Computed values

DFT (r2SCAN) run on Co3Ni2Pt2 (C2/m) finished: bulk modulus = 220 GPa
DFT (r2SCAN) run on YLaSeS (R3m) finished: formation energy = -2.25 eV per atom
r2SCAN+rVV10 run on C6H10GdN3O11P2 (C2/c) finished: magnetic moment = 0.21 μB per atom
DFT-PBEsol run on SnNi2Zr2 (Cmmm) finished: density = 8.107 g/cm³, mean distance to the nearest neighbour = 2.560 Å, lattice constant a = 3.988 Å, lattice constant b = 13.07 Å, lattice constant c = 3.290 Å, mean distance from the Ni site to its 9 nearest neighbours = 2.616 Å
DFT-PBEsol run on delta-SnAu, -1% (0001) biaxial strain finished: volume = 22.2 Å³ per atom; vs observed: unstrained SnAu (P63/mmc): volume 22.35 Å³/atom (diffraction)
DFT (r2SCAN) run on In3ZrY12 (P4/mmm) finished: field gradient Vzz (Zr) = -3.63 ×10²¹ V/m², field gradient's asymmetry (Zr) = 0.00, quadrupole coupling size (Zr) = 15.5 MHz, highest NQR line (Zr) = 4.64 MHz
r2SCAN+rVV10 run on C14H10Cu2N6O (Pc) finished: distance to the next valence band = 0.00 eV
DFT (r2SCAN) run on Zn4Gd8Ba5O21 (I4/m) finished: isochoric specific heat at 298 K = 0.319 J/(g K)